CaLaRh<sub>4</sub> (No. 216) was studied in r²SCAN, where its NN Rh–Rh separation equals 2.68 Å, its first-neighbor distance r(Ca–Rh) equals 3.15 Å and its first-neighbor distance r(La–Rh) equals 3.15 Å.
The (112) surface of Cu2CoSnSe4 (I-42m) (ending in 0.5 Se (out of 3 Se) over Cu2CoSn, from the bulk band edges) was studied in HSE06, where its surface ionisation energy equals 5.3 eV.
Within r²SCAN, Pd7Se4 (P21212) (at 300 K) (remark: metallic, and in good metals electrons carry most of the heat; the lattice part leaves out scattering by electrons, so may be too high) is found to have a κ<sub>el</sub> at 300 K from the Wiedemann–Franz relation of 7.9 W/(m·K), a lattice heat conductivity of 1.5 W/(m·K), a lattice contribution to thermal conductivity in the isotopically pure limit of 1.5 W/(m·K), a phonon thermal conductivity κ<sub>ph</sub> in grains of size 100 nm of 1.2 W/(m·K), a phonon thermal diffusivity D<sub>ph</sub> of 0.65 mm²/s, a C<sub>V</sub> per unit volume of 2.26 MJ/(m³ K) and a C<sub>v</sub>-weighted anharmonic phonon linewidth as % of frequency of 2.8.
Within r2SCAN+rVV10, Sr<sub>5</sub>OS<sub>4</sub> (No. 79) is found to have a first-neighbor distance r(Sr–O) of 2.47 Å and a first-neighbor distance r(Sr–S) of 2.91 Å.
Within r2SCAN+rVV10, Cs<sub>2</sub>Ac<sub>2</sub>PaS<sub>6</sub> (No. 12) is found to have a valence-band separation E<sub>v1</sub> − E<sub>v2</sub> within the VBM spin channel of 2.23 eV and an energy distance to the opposite-spin VBM of 2.27 eV.
Within HSE06, CaNiRuO6 (C2) is found to have a calculated electronic band gap of 1.2 eV.
LiGaAl2As2Se2 (Pmc21) was studied in r²SCAN, where its mass density equals 3.95 g/cm3, its formation energy with respect to competing phases equals 12 meV atom⁻¹ and its cohesive energy equals 3.69 eV/atom.
Within r2SCAN+rVV10, rhombohedral NaHoS<sub>2</sub>(0001)/trigonal SnSe<sub>2</sub>(0001) is found to have an ideal work of separation of 0.412 J/m², a shortest distance across the interface of 3.11 Å and an interface dipole (ID) of -2.30 eV.
The (11-1) surface of Ba(BF4)2 (C2/m) (ending in 2 F over F) was studied in r²SCAN, where its surface energy equals 0.2 J/m².
the Sc<sub>4</sub>Ru<sub>3</sub>Al (10-11) surface (No. 166) (top layer half a layer of Al, then Sc) was studied in r²SCAN, where its surface energy equals 1.7 J/m².
Te vacancy in Mg3CdTe4 (P-4m2) (site 2g at 0 0.5 0.63, in the growth that favours it most) was studied in r2SCAN+rVV10 with HSE06 band edges, where its defect formation enthalpy with the Fermi energy at midgap equals 2.02 eV.
Within HSE06, Ca3BN3 (P4/mmm) is found to have a calculated lowest direct bandgap of 1.42 eV, a mass density of 2.80 g/cm3 and a formation energy with respect to competing phases of -41 meV atom⁻¹.
InAl31C16Se8S8 (P1) was studied in r2SCANh, where its enthalpy of formation equals -0.6 eV/atom.
BaNiAs (No. 198) was studied in r²SCAN, where its magnitude of the Ni quadrupole coupling constant equals 8.14 MHz, its highest NQR transition frequency for Ni equals 4.07 MHz, its EFG V<sub>zz</sub> (As) equals -0.17 ×10²¹ V/m², its electric field gradient asymmetry η at the arsenic nucleus equals 0.00, its magnitude of the As quadrupole coupling constant equals 1.26 MHz and its highest NQR transition frequency for As equals 0.629 MHz.
Within r2SCAN with HSE06 band edges, a vacant barium site (Va<sub>Ba</sub>) in Ba<sub>4</sub>TiN<sub>4</sub> (No. 2) (2i, frac. coords. 0.25 0.73 0.46, atomic μ fixed by the host's decomposition phases) is found to have a defect formation energy at the valence band maximum (q = +1) of 2.50 eV and a defect formation energy at the valence band maximum (q = -2) of 2.84 eV.
Within r2SCAN+rVV10, AuTeCl (No. 14) is found to have an EFG V<sub>zz</sub> (Te) of -31.7 ×10²¹ V/m², an electric field gradient asymmetry η at the tellurium nucleus of 0.41, an EFG V<sub>zz</sub> (Cl) of 18.2 ×10²¹ V/m², an electric field gradient asymmetry η at the chlorine nucleus of 0.10, a magnitude of the Cl quadrupole coupling constant of 35.9 MHz and a highest NQR transition frequency for Cl of 18.0 MHz.
Within linear response in r2SCAN, Ti<sub>4</sub>MoAl (No. 65) is found to have a λ<sub>ep</sub> of 0.49.
Within HSE06 + SOC, AlSiTe<sub>3</sub> (No. 162) is found to have a S<sub>undoped</sub>(900 K) with DOS scattering of -156 μV K⁻¹.
Within r2SCAN and HSE06, CmCl<sub>3</sub> (No. 176) is found to have a static dielectric constant ε<sub>0</sub> of 9.
Within r2SCAN+rVV10, SiSF<sub>8</sub> (No. 146) is found to have a volume of 21 Å3/atom.
Within r2SCAN and r2SCAN+rVV10, GaAlSe<sub>3</sub> (No. 36) (remark: signs depend on the cell's orientation) is found to have a lattice-mediated part of the Pockels coefficient r<sub>33</sub> of -0.81 pm/V, a lattice-mediated part of the Pockels coefficient r<sub>23</sub> of 0.67 pm/V, a lattice-mediated part of the Pockels coefficient r<sub>42</sub> of -0.01 pm/V, a lattice-mediated part of the Pockels coefficient r<sub>13</sub> of -0.07 pm/V and a lattice-mediated part of the Pockels coefficient r<sub>51</sub> of -0.13 pm/V.
Within HISS, the Ti<sub>2</sub>CrCN<sub>2</sub> (001) surface (No. 71) (13.3 Å thick) (remark: doubtful: it includes the strain energy of another functional's geometry) is found to have a surface energy of 3.1 J/m².
Mn2O3 (C2/c) was studied in r2SCAN+U, where its maximum local moment m<sub>max</sub> equals 3.29 μ_B, its net magnetization equals 0.00 T and its energy advantage of parallel spin alignment over the best alternative arrangement equals -24.2 meV per magnetic atom. Experiment gives Mn2O3 (Pbca) an ordered moment of 4.2 μB (for Mn, 2 K, neutron powder diffraction).
As on Se's site in AgScP2Se6 (P-31c) was studied in r2SCAN+rVV10 with HSE06 band edges (remark: further charges may be stable), where its zero-phonon line for electron capture in charge state 0 equals 1.53 eV, its lattice reorganization energy λ (e⁻ capture, initial q = 0) equals 0.34 eV, its ⟨ħω⟩ (e⁻ capture, initial q = 0) equals 26 meV, its lower-bound Huang-Rhys factor for capture of an electron by the defect with charge 0 equals 13.1, its classical electron capture barrier for charge state 0 equals 1.06 eV and its PL peak position for radiative electron capture by the 0 charge state equals 1.19 eV.